Simulation summary

Q: What does r²SCAN give for PtSn₄ (space group P4/nbm, No. 125)?
A: The volume is 24.0 Å³/atom.
In the lab, PtSn4 (Ccce) shows a volume of 23.39 Å³/atom (diffraction).

Task: estimate the r2SCAN+U+rVV10 result for Fe2TiCl8 (space group C2/m).
Answer: volume 25.1 Å³/atom

Task: estimate the r2SCAN+rVV10 result for Ba₂PdSi (space group R3m, No. 160).
Answer: volume 37.2 Å³/atom

Q: What does r²SCAN give for La₄Mg₃Al (space group R3̄m, No. 166)?
A: The volume is 30.3 Å³/atom.

Task: estimate the r²SCAN result for ScHf₄N₅ (space group R3̄m, No. 166).
Answer: volume 11.5 Å³/atom

Task: estimate the r2SCAN+U+rVV10 result for Cs2CrVBr6 (space group C2/m).
Answer: volume 31.2 Å³/atom

Task: estimate the SOGGA11 result for RuRhPt₂Al₄ (space group P4mm, No. 99).
Answer: volume 13.9 Å³/atom

Q: What does r2SCAN+U give for K₇Ba₅Cu₇O₁₂ (space group Amm2, No. 38)?
A: The volume is 19.6 Å³/atom.

Task: estimate the rVV10 result for InAlS₃ (space group Cmc2₁, No. 36).
Answer: volume 22.9 Å³/atom

Q: What does BLYP give for ZrRu₂Si (space group Fm3̄m, No. 225) (uniaxial strain ε = -2% along [001])?
A: The volume is 15.6 Å³/atom.

Q: What does GGA-PBEsol give for Sc₂V₂O₇ (space group C2/m, No. 12) (without spin polarization)?
A: The volume is 12.5 Å³/atom.

Task: estimate the PET-MAD-S 1.6 (machine-learned potential) result for In3GaTeS3 (space group Pm).
Answer: volume 26.0 Å³/atom

Task: estimate the r2SCAN+rVV10 result for Ti₅Al₂ (space group C2/m, No. 12) (at 6 GPa).
Answer: volume 15.7 Å³/atom

Q: What does r2SCAN+U give for Na₂Ta₄O₁₁ (space group R3̄c, No. 167)?
A: The volume is 12.0 Å³/atom.
Measurements on Na2Ta4O11 (R-3c) find a volume of 11.92 Å³/atom (293 K, diffraction).

Task: estimate the r²SCAN result for Sr2Cu3ZnGe4 (space group P-4m2).
Answer: volume 18.7 Å³/atom

Q: What does r²SCAN give for Ag₂GeSeS₂ (space group Cmc2₁, No. 36)?
A: The volume is 23.6 Å³/atom.

Q: What does r2SCAN+rVV10 give for ZnGa₆Hf₈N₈S₂Br₄ (space group P3̄, No. 147)?
A: The volume is 17.4 Å³/atom.

Q: What does r2SCAN+U give for layered LiFe(SO₄)(OH)?
A: The volume is 10.2 Å³/atom.
In the lab, it shows a volume of 10.15 Å³/atom (diffraction).

Q: What does PET-MAD-S 1.6+D3(BJ) (machine-learned potential) give for FrBe₂BO₃F₂ (space group R32, No. 155)?
A: The volume is 14.0 Å³/atom.

Task: estimate the r²SCAN result for MoCo₂Pt (space group P4/mmm, No. 123).
Answer: volume 12.9 Å³/atom

Q: What does r2SCAN+D3 give for monoclinic copper difluoride?
A: The volume is 11.3 Å³/atom.
Experiment gives it a volume of 11.45 Å³/atom (diffraction).

Task: estimate the rMS-RPBEl result for NaTbTe₂ (space group R3̄m, No. 166).
Answer: volume 33.2 Å³/atom

Task: estimate the r²SCAN result for Y₁₆Mg₃Rh₄Al (space group R3m, No. 160).
Answer: volume 26.9 Å³/atom

Q: What does r²SCAN give for TiMnPt2 (space group P4/mmm)?
A: The volume is 15.1 Å³/atom.

Q: What does HSE give for disilver selenide (Ag₂Se) (space group Pnma, No. 62)?
A: The volume is 20.7 Å³/atom.
As measured, Ag2Se (P212121) has a volume of 19.80 Å³/atom (diffraction).

Q: What does PET-OMat-S+D3(BJ) (machine-learned potential) give for Cd4Se2STe (space group Pm)?
A: The volume is 29.2 Å³/atom.

Q: What does r2SCAN+U give for CoPdZrO₆ (space group Pc, No. 7)?
A: The volume is 10.1 Å³/atom.

Q: What does MACE-MPA-0 (machine-learned potential) give for Hf₆CoSe₂ (space group P6̄2m, No. 189) (uniaxial strain ε = +0.8% along [11̄00])?
A: The volume is 19.0 Å³/atom.

Task: estimate the r²SCAN result for americium monoantimonide (AmSb) (space group R3̄m, No. 166).
Answer: volume 32.6 Å³/atom
As measured, AmSb (Fm-3m) has a volume of 30.37 Å³/atom (diffraction).

Task: estimate the r2SCAN+rVV10 result for C₁₄H₁₄N₂O₃ (space group P1̄, No. 2).
Answer: volume 8.6 Å³/atom

Q: What does r²SCAN give for Sc₂NS (space group P6₃/mmc, No. 194)?
A: The volume is 14.4 Å³/atom.

Q: What does r2SCAN+rVV10 give for Sr₅P₄ (space group Cmce, No. 64)?
A: The volume is 27.6 Å³/atom.